First-principles data

According to r2SCAN, Heusler LiPd2Ge (Fm-3m) (-1% uniaxial strain along [001]) has a theoretical band gap of 0.00 eV. When unstrained LiPd2Ge (Fm-3m) is measured, the band gap is 0 eV (a metal, no gap).

According to LDA, the (010) orthorhombic Ge$_2$N$_2$O surface (#36) (11.7-Å-thick slab) has a valence band maximum below the vacuum level of 6.88 eV.

At the HSE06 level, tetragonal ScSbO$_4$ (#119) shows a theoretical smallest valence-to-conduction band separation at the same k-point of 5.06 eV, a mass per unit volume of 4.83 g/cm^3 and an energy above the convex hull of competing phases of 32 meV/atom.

According to r²SCAN+rVV10, averaged at 300 K, orthorhombic BaGa$_2$Se$_4$ (barium gallium selenide) (#66) has a ⟨m$_h$*⟩ of 1.00 mₑ.

At the r²SCAN with spin-orbit coupling level, cubic Os$_2$TaGa intermetallic (#225) shows a signed inversion gap at the r2SCAN level (positive if normal, negative if inverted) of 0.53 eV.

At the PBEsol level, cubic ordered Sr$_{0.75}$Ca$_{0.25}$S (#221) shows a highest Γ-point phonon frequency of the simulation cell of 232.1 cm^-1 and an enthalpy of mixing ΔH$_{mix}$ from the Fm$\bar{3}$m end members SrS and CaS of 21.06 meV/atom.

According to r2SCAN, AsPO4 (Cm) has a high-frequency dielectric constant of 3.33, a lowest optical phonon frequency at Γ of -79 cm^-1 and a frequency of the highest optical mode at the Γ point (LO–TO splitting included) of 1231 cm^-1.

According to LDA, rhombohedral ordered ZrNCl$_{0.5}$Br$_{0.5}$ (#160) has a lowest zone-center optical phonon frequency (negative if imaginary) of 100.3 cm^-1.

At the PBE+D3(BJ) level, a sheet of tetragonal PbSn$_3$O$_4$ (lead tin oxide) (#99) (3 layers thick) shows an energy of cleavage of 0.61 J/m².

At the DFT code (PBEsol) level, InP: InP with 1 Si and 2 H added, and 2 In removed, structure c06120 shows a ΔE vs. initial structure of -0.26 eV.

According to GW (G₀W₀@PBE), zincblende zinc sulphide (#216) has a theoretical band gap of 3.37 eV. Experimentally, ZnS (F-43m) has a band gap of 3.84 eV (β, zincblende).

According to r2SCAN, monoclinic sodium trifluoroberyllate (NaBeF$_3$) (#4) has a theoretical smallest valence-to-conduction band separation at the same k-point of 8.14 eV.

According to r2SCAN, monoclinic TlMnSe$_2$ (thallium manganese selenide) (#12) has a maximum local moment m$_{max}$ of 3.54 μ_B, a saturation magnetisation μ_0M_s of 0.00 T and a ferromagnetic stabilization energy relative to the lowest competing magnetic order of -96 meV per magnetic atom.

According to VASP (PBEsol with hybrid band edges), 600 °C-annealed ZnSe with a ZnS content of 42% and nitrogen doping of 10^15.6 cm⁻³ (growth conditions: 600 °C, anion share 0.35, 10^0 bar hydrogen) (remark: hydrogen from H2 or its compound with the anion, whichever gives it the lower chemical potential) has a log10 of the free hole concentration p in cm⁻³ of 15.53, a log10(compensating charge concentration [cm^-3]) of 13.63 and a supersaturation expressed as a chemical potential difference of -0.259 eV.

At the r2SCAN level, defect stannite zinc gallium selenide (#121) shows a mass per unit volume of 5.14 g/cm^3, an energy above the convex hull of competing phases of 8 meV/atom and a cohesive energy of 3.23 eV/atom. When ZnGa2Se4 (phase not stated) is measured, the density is 5.215 g/cm³ (X-ray diffraction).

According to r2SCAN, tetragonal Rb$_2$MnF$_5$ (rubidium manganese fluoride) (#123) has a mass per unit volume of 3.53 g/cm^3, an energy above the convex hull of competing phases of -13 meV/atom and a cohesive energy of 4.16 eV/atom.

According to LDA, a sheet of rhombohedral Li$_2$ReCl$_6$ (lithium rhenium chloride) (#148) (layer number N = 1) has a magnetic moment of 0.33 μ_B/atom.

According to r2SCAN, tetragonal rubidium tetrachloromanganate(II) (Rb$_2$MnCl$_4$) (#139) has a mass per unit volume of 2.96 g/cm^3, an energy above the convex hull of competing phases of -5 meV/atom and a cohesive energy of 3.44 eV/atom. In the lab, Rb2MnCl4 (I4/mmm) shows a density of 2.96 g/cm³ (K2NiF4 type, pycnometry).

At the r²SCAN+rVV10, averaged at 300 K level, In2GaSbSe3 (P3m1) shows a ⟨m$_h$*⟩ of 0.37 mₑ.

According to PBE, rock-salt PbSe (Fm-3m) has a mean atomic volume of 29.9 Å^3/atom. When it is measured, the volume is 28.45 Å³/atom (120 K, diffraction).

According to PET-OMAD, quasi-harmonic to first order (on a structure that the potential relaxed and DFT didn't), rhombohedral Li$_2$Ti$_2$CO$_2$ (#166) has a MLIP-predicted CLTE at T = 300 K, averaged over the three axes of 12.3 ppm/°C, a linear thermal expansion coefficient along the a axis at 300 K from a machine-learning potential of 9.7 ppm/°C, an α$_b$ (300 K, MLIP) of 9.7 ppm/°C and a thermal expansion coefficient along the c axis at 300 K from a machine-learned potential of 17.6 ppm/°C.

According to HSE06+D3, monoclinic aluminum selenide (Al$_2$Se$_3$) (#9) has a magnetic moment of 0.00 μ_B/atom.

At the r2SCAN level, cryolite-type Na$_3$LuF$_6$ shows a mean atomic volume of 13.7 Å^3/atom.

At the r2SCAN level, trigonal TiMoC (titanium molybdenum carbide) (#156) shows a mean atomic volume of 12.5 Å^3/atom.